Computed values

NaScCl4 (Pbcn) by HSE06 -> calculated E_g (direct) 5.45 eV, crystallographic density D_x 2.20 g/cc, energy above the lowest-energy combination of other phases 6 meV per atom
rhombohedral potassium cerium bismuth sulfide (K3CeBi3S8) (#166) by HSE06 -> calculated E_g (direct) 2.27 eV, calculated fundamental gap including spin–orbit effects 2.00 eV, calculated E_g^dir (with SOC) 2.13 eV
monoclinic potassium cadmium oxide (K2Cd3O4) (#15) by HSE06 -> calculated E_g (direct) 2.09 eV, calculated fundamental gap including spin–orbit effects 2.09 eV
orthorhombic calcium lead selenide (CaPb3Se4) (#65) by HSE06 -> calculated E_g (direct) 1.00 eV
triclinic lanthanum vanadium nitride (LaVN3) (#1) by HSE06 -> calculated E_g (direct) 2.24 eV, calculated fundamental gap including spin–orbit effects 2.03 eV
trigonal MgAcIO6 (#149) by HSE06 -> calculated E_g (direct) 4.69 eV, calculated fundamental gap including spin–orbit effects 4.49 eV, calculated E_g^dir (with SOC) 4.61 eV
monoclinic FeNa4SbO6 (#5) by HSE06 -> calculated E_g (direct) 3.79 eV, calculated fundamental gap including spin–orbit effects 3.72 eV
wolframite-type WMgO4 (#13) by HSE06 -> calculated E_g (direct) 4.95 eV; vs lab value: optical gap 4.17 eV (at an unstated temperature, by ultraviolet–visible spectroscopy, on a sample made by solid-state reaction)